Formula; Symmetry; measured; Functional; Result
Bi2 In4 S9; P21/m, monoclinic; -; r2SCAN+rVV10; "stiffness coefficient c11 66.3 GPa; stiffness coefficient c12 25.3 GPa; stiffness coefficient c13 13.5 GPa; stiffness coefficient c22 97.0 GPa; stiffness coefficient c23 33.7 GPa; stiffness coefficient c33 55.0 GPa"
Ti4Mn2Ga5; P2/m; -; r2SCAN; "stiffness coefficient c55 62.3 GPa; stiffness coefficient c66 52.4 GPa; stiffness coefficient c15 -15.0 GPa; stiffness coefficient c25 9.5 GPa"
Ni2 Y1 Zn2; I4/mmm, tetragonal; -; r2SCAN; "stiffness coefficient c11 152 GPa; stiffness coefficient c12 72.6 GPa; stiffness coefficient c13 107 GPa; stiffness coefficient c33 152 GPa; stiffness coefficient c44 35.1 GPa; stiffness coefficient c66 39.7 GPa"
Al3 Ca2 Zn1; Cm, monoclinic; -; r2SCAN; "stiffness coefficient c11 97.7 GPa; stiffness coefficient c12 27.5 GPa; stiffness coefficient c13 27.4 GPa; stiffness coefficient c22 113 GPa; stiffness coefficient c23 36.9 GPa; stiffness coefficient c33 95.4 GPa"
Ge1 Ni2 O4; Fd-3m, cubic; -; r2SCAN+U; "stiffness coefficient c11 317 GPa; stiffness coefficient c12 153 GPa; stiffness coefficient c44 98.1 GPa"
MgSn2Se4; C2/m; -; r2SCAN+rVV10; "stiffness coefficient c11 73.6 GPa; stiffness coefficient c12 26.6 GPa; stiffness coefficient c13 30.6 GPa; stiffness coefficient c22 75.9 GPa; stiffness coefficient c23 32.8 GPa; stiffness coefficient c33 65.0 GPa"
sillenite Bi12TiO20; -; C11 112 GPa (295 K, piezoelectric resonance), C12 26 GPa (295 K, piezoelectric resonance), C44 25 GPa (295 K, piezoelectric resonance); r2SCAN; "stiffness coefficient c11 127 GPa; stiffness coefficient c12 28.5 GPa; stiffness coefficient c44 23.5 GPa"
Al1 Si2 Sr2; C2/m, monoclinic; -; r2SCAN; "stiffness coefficient c44 41.9 GPa; stiffness coefficient c55 33.8 GPa; stiffness coefficient c66 33.0 GPa; stiffness coefficient c15 -5.5 GPa; stiffness coefficient c25 -1.8 GPa; stiffness coefficient c35 -21.7 GPa"
Ga1 Nb1 O4; Pnc2, orthorhombic; -; r2SCAN; "stiffness coefficient c11 351 GPa; stiffness coefficient c12 165 GPa; stiffness coefficient c13 108 GPa; stiffness coefficient c22 346 GPa; stiffness coefficient c23 160 GPa; stiffness coefficient c33 267 GPa"
Al1 Rh6 Ti1; P4/mmm, tetragonal; -; r2SCAN; "stiffness coefficient c11 433 GPa; stiffness coefficient c12 108 GPa; stiffness coefficient c13 199 GPa; stiffness coefficient c33 346 GPa; stiffness coefficient c44 167 GPa; stiffness coefficient c66 62.3 GPa"
Cd1 K2 O6 Pt2; C2/m, monoclinic; -; r2SCAN; "stiffness coefficient c11 187 GPa; stiffness coefficient c12 79.1 GPa; stiffness coefficient c13 43.0 GPa; stiffness coefficient c22 201 GPa; stiffness coefficient c23 45.8 GPa; stiffness coefficient c33 107 GPa"
Ni2 O12 S3; R-3, rhombohedral; -; r2SCAN+U; stiffness coefficient c15 0.0 GPa